Computed values

PtPdGeSi (Pmn2₁) was studied in PBEsol (remark: without LO-TO splitting), where its highest-frequency Γ mode without LO–TO splitting equals 390 cm^-1.
Zn2(O2)F4 (C2/m) was studied in r2SCAN+rVV10, where its G equals 15.6 GPa, its elastic modulus equals 40.5 GPa, its Poisson's ratio equals 0.30, its volumetric mass density equals 3.94 g/cm³, its bulk modulus equals 24.6 GPa and its A^U equals 4.5.
Sc₂Pt₂In₃Al (Cm) was studied in r2SCAN, where its DOS at the Fermi level (SOC included) equals 0.40 per eV per atom.
SrSc₂SiO₆ (P2₁) was studied in the learned potential PET-MAD, at its own relaxed structure and not DFT's, where its volume V after geometry optimisation with a machine-learned force field equals 12.40 A^3/atom, its formation energy from a machine learning potential at its own optimized geometries equals -3.495 eV per atom and its energy relative to competing phases from a machine-learning potential at its own optimized geometries equals 85 meV/atom.
MnFeB₃ (Cmcm) was studied in MACE-MPA-0 (machine-learned potential), where its B_0 equals 227 GPa.
Mg₂GaAs (R3̄m) was studied in r2SCAN, where its average net Bader charge per Mg atom equals 1.59 e, its average net Bader charge per Ga atom equals -0.71 e and its average net Bader charge per As atom equals -2.47 e.
La₃Ru₈B₆ (Fmmm) was studied in r2SCAN, where its B_0 equals 198 GPa.
trirutile-type lithium hexafluorotitanate was studied in GW (G₀W₀@r2SCAN), where its theoretical bandgap equals 9.03 eV.
LaCuO2 (P63/mmc) (at 300 K) was studied in r2SCAN, where its median mean free path of heat carriers equals 130 nm, its thermal-conductivity-weighted median phonon group velocity equals 2.9 km s⁻¹ and its median relaxation time τ of the heat carriers equals 39 ps.
YScS3 (Pnma) was studied in r2SCAN, where its number of electrons in occupied 4d states per Y atom equals 1.7, its number of electrons in occupied 3d states per Sc atom equals 1.6, its number of electrons in occupied 3p states per S atom equals 4.8 and its DOS-weighted average of E − E_VBM over occupied S 3p states equals -2.23 eV.
Within r2SCAN+rVV10 shifted to the HSE06 gap, C₁₂H₇Br₃O (P1̄) is found to have an E_onset (direct absorption, α = 1/μm) of 4.50 eV, a theoretical absorption edge offset above E_g of 0.07 eV, an E_onset (direct absorption, α = 10/μm) of 4.87 eV, an α at 589 nm (direct transitions only) of 0.00 per μm and a maximum theoretical PV efficiency for a 0.5-micrometer-thick absorber (direct absorption only) of 0.0 %.
Within r2SCAN, CuAlSeS (I2₁2₁2₁) is found to have an index of refraction for a-polarized light of 2.547, a refractive index n_b (E ∥ b) of 2.546 and a refractive index for light polarized along the c axis of 2.537.
Within r2SCAN, BaCeN₂ (Cm) is found to have an atomic volume of 18.7 A^3/atom.
KNiGa2(PO4)3·2H2O (C2/c) was studied in r2SCAN+U, where its zz component of the K electric-field-gradient tensor in its principal axis system equals 1.91 ×10²¹ V/m², its (V_xx − V_yy)/V_zz at the K site equals 0.32, its absolute value of eQV_zz/h at the potassium nucleus equals 2.79 MHz, its highest zero-field quadrupole resonance frequency of the K nuclei equals 1.42 MHz, its zz component of the Ni electric-field-gradient tensor in its principal axis system equals 1.27 ×10²¹ V/m² and its (V_xx − V_yy)/V_zz at the Ni site equals 0.51.
Within r2SCAN, delta-aluminium oxyhydroxide (Pmn2₁) (at 300 K) is found to have a κ_lat (a axis) of 40 W/m-K, a lattice thermal conductivity along [010] of 22 W/m-K and a κ_ph ∥ c of 25 W/m-K. Experiment gives it a thermal conductivity of 10.9 W/(m K) (polycrystal, 295 K, time-domain thermoreflectance).
Within PBEsol, LuCuO₂ (R3̄m) (-1% biaxial strain in the (10-10) plane) is found to have a lowest zone-center optical phonon frequency (negative if imaginary) of 108.6 cm^-1.